| formula | space group | system | method | remark | result | measured |
|---|---|---|---|---|---|---|
| monoclinic Ga2S3 | Cc | - | HSE | - | calculated smallest direct gap 2.953 eV | band gap 2.8 eV |
| Mg6SO3Se2 | P1 | +2% biaxial strain in the (100) plane | HSE | - | calculated smallest direct gap 2.643 eV | - |
| Li2ZnF4 | I4/mmm | - | DFT-LDA | - | calculated smallest direct gap 5.283 eV | - |
| H3S2 | P1 | - | HSE06+D3 | - | calculated smallest direct gap 5.197 eV | - |
| Sr2Y2CuAgSe6 | Amm2 | - | HSE | - | calculated smallest direct gap 2.277 eV | - |
| Cu2ZnSiS4 | Pc | -1% uniaxial strain along [100] | GGA-PBEsol | - | calculated smallest direct gap 1.729 eV | unstrained Cu2ZnSiS4 (wurtz-stannite, Pmn21): smallest direct gap 3.32 eV (300 K) |
| ClI | P21/c | - | r2SCAN+D3(BJ) | - | calculated smallest direct gap 1.314 eV | - |
| ordered In0.5Al1.5NAs | P3m1 | - | PBE0 | - | calculated smallest direct gap 0.436 eV | - |
| ordered InSeBr0.5I0.5 | Cm | on the lattice of In2Te2BrI | RS-DDH | - | calculated smallest direct gap 3.104 eV | - |
| NiZnC4N4 | P42/mcm | at 3 GPa | HSE | - | calculated smallest direct gap 5.295 eV | - |
| C16H8F6O6S2 | P-1 | at 1 GPa | HSE06+D3 | - | calculated smallest direct gap 2.642 eV | - |
| ordered In0.25Al0.75As0.25P0.25Sb0.5 | I212121 | - | evGW0@r2SCAN | - | calculated smallest direct gap 1.735 eV | - |
| Cs2GeCl5Br | I4mm | +0.8% uniaxial strain along [110] | HSE | - | calculated smallest direct gap 3.228 eV | - |
| CuHg2AlSe4 | Cm | +2% uniaxial strain along [001] | HSE | - | calculated smallest direct gap 0.610 eV | - |
| ordered CdS0.75Se0.25 | I4/mmm | +2% uniaxial strain along [100] | r2SCAN-L | - | calculated smallest direct gap 1.006 eV | - |
| cyclododecasulfur (S) | - | +1.6% biaxial strain in the (010) plane | HSE06+D3(BJ) | - | calculated smallest direct gap 3.392 eV | - |
| BeHg2Zn2Se5 | I-4m2 | -1.2% uniaxial strain along [100] | r²SCAN | - | calculated smallest direct gap 0.801 eV | - |
| CdHgZn4O6 | P3m1 | - | B3LYP | - | calculated smallest direct gap 0.940 eV | - |
| CO2 | P42/mnm | - | MS2 | - | calculated smallest direct gap 7.387 eV | - |
| Ca3V2O8 | C2/m | -1.5% uniaxial strain along [010] | HSE | - | calculated smallest direct gap 5.238 eV | unstrained Ca3V2O8 (R3c): band gap 3.55 eV (powder, UV-vis diffuse reflectance) |
| LaYSc2O6 | P4/mmm | - | vdW-DF-cx | - | calculated smallest direct gap 2.578 eV | - |
| PbCd3Se2S2 | C2 | +3% shear strain between [001] and [010] | MS-B86bl | - | calculated smallest direct gap 2.150 eV | - |
| Sr2BiCl | R-3m | - | HSE | - | calculated smallest direct gap 1.130 eV | - |
| AgHS | Aem2 | - | HSE06+D3 | - | calculated smallest direct gap 3.600 eV | - |
| LiBiSSe | R3m | - | HSE | - | calculated smallest direct gap 1.820 eV | - |
| cubic antiperovskite Ca3GeO | Pm-3m | at 8 GPa | HSE | - | calculated smallest direct gap 0.365 eV | Ca3GeO (Imma): optical gap 0.8 eV (from a Tauc plot for a direct gap, at room temperature, by diffuse reflectance, on a pressed powder) |
| CuHg2GaTe4 | Cm | on the lattice of CuHg2InTe4 | HISS | - | calculated smallest direct gap 0.462 eV | - |
| ordered CdS0.4Se0.6 | R3m | +0.5% biaxial strain in the (0001) plane | vdW-DF2 | doubtful: the gap is so narrow that the bands may be crossed or inverted | calculated smallest direct gap 0.119 eV | - |
| ZrSiC2 | P3m1 | +1.2% biaxial strain in the (0001) plane | r2SCAN0 | - | calculated smallest direct gap 2.375 eV | - |
| Rb2Ga2As2O | C2/m | - | HSE | - | calculated smallest direct gap 1.896 eV; median energy of the optical transitions 5.272 eV | - |
| TiPdSn | F-43m | on the lattice of HfPdSn | HSE | - | calculated smallest direct gap 1.502 eV | - |
| C40 CrSi2 | P6222 | - | HSE | - | calculated smallest direct gap 1.471 eV | smallest direct gap 0.67 eV (optical absorption) |